Ruddlesden-Popper Ba2ZrO4 (I4/mmm); AM05; cell volume per atom: 17 Å^3/atom [lab value: volume = 17.16 Å³/atom (diffraction)]
B1 tantalum(IV) carbide; LDA; cell volume per atom: 11 Å^3/atom [lab value: volume = 11.04 Å³/atom (diffraction)]
ordered Cs0.75Rb0.25H (No. 221); PBEsol; cell volume per atom: 30 Å^3/atom
TlSbSe2 (No. 2); r2SCAN+rVV10; cell volume per atom: 29 Å^3/atom [lab value: TlSbSe2 (Cmmm): volume = 28.21 Å³/atom (diffraction)]